Calculated properties

With HSE, we obtain for Co2PaO4 (Imma, orthorhombic) a sizes of the largest moments within atomic spheres (Co) of 2.59 μB.
Calculations on Ni3Zn2P (R-3m, rhombohedral) with r²SCAN yield a resistivity times mean free path along worst axis of 15.7 ×10⁻¹⁶ Ω m².
With r2SCAN shifted to the HSE06 gap, we obtain for CsLiPuO3 (P21/m, monoclinic) an onset of direct absorption at 1 per μm of 2.90 eV, a calculated onset above band gap of 0.21 eV, a direct absorption at 589 nm of 0.00 per μm and an efficiency of an ideal solar cell 0.5 μm thick by direct absorption of 5.3 %.
With r²SCAN, we obtain for KCoRuP2 (I-4m2) a nearest neighbours (Co–P) of 2.25 Å, a nearest neighbours (Ru–P) of 2.25 Å and a nearest neighbours (K–P) of 3.40 Å.
Calculations on Ba2VO2F5 (P-1, triclinic) with r²SCAN yield a volume of 16.0 Å³/atom.
Calculations on NbPbAs (P4/nmm, tetragonal) with LDA (VWN) yield a calculated band gap of 0.00 eV.
Calculations on the ZrS2/SnSe2 vdW heterojunction with r2SCAN+rVV10 yield a binding energy of 13.20 meV/Å², a spacing of 3.397 Å and an interface dipole of 0.081 eV.
Calculations on Pu3O4Te (P4/mmm, tetragonal) with HSE yield a calculated least direct gap of 0.45 eV.
With r²SCAN, we obtain for langasite-type La3Zn3Ge2SbO14 an energy above hull of 3 meV/atom, a cohesive energy of 5.32 eV/atom, a density of 5.83 g/cm³ and a formation energy with spin-orbit coupling of -2.440 eV/atom.
Experiment gives BeTe (F-43m) a highest zone-centre phonon of 461 cm⁻¹ (film, Raman scattering). With GGA-PBEsol, we obtain for B3 BeTe (remark: without LO-TO splitting) a highest zone-center phonon frequency of 472 cm-1.
Calculations on the Cr2AlC (0001) (P63/mmc)/AgScSe2 (10-10) (P-3m1) interface with r2SCAN+rVV10 yield a shortest distance across of 2.39 Å.
With optB86b-vdW, we obtain for NbMoS4 (Pm, monoclinic) a volume of 18.4 Å³/atom.
With GGA-PBEsol, we obtain for Re2Al (I4/mmm) a formation energy of -0.25 eV/atom.
Calculations on Cu4Hg2Sn2SeSTe6 (Cm, monoclinic) with GGA-PBEsol yield a formation energy of -0.15 eV/atom.
Calculations on Sc8NSe3S3 (R-3m, rhombohedral) with r²SCAN yield a nearest neighbours (Sc–N) of 2.27 Å, a nearest neighbours (Sc–S) of 2.51 Å and a nearest neighbours (Sc–Se) of 2.71 Å.
With r2SCAN+rVV10, we obtain for InAsS3 (Pnma, orthorhombic) a shear modulus of 15.0 GPa, a Young's modulus of 38.2 GPa, a Poisson ratio of 0.27, a density of 4.11 g/cm³, a hydrostatic bulk modulus of 21.9 GPa and a universal anisotropy index of 2.5.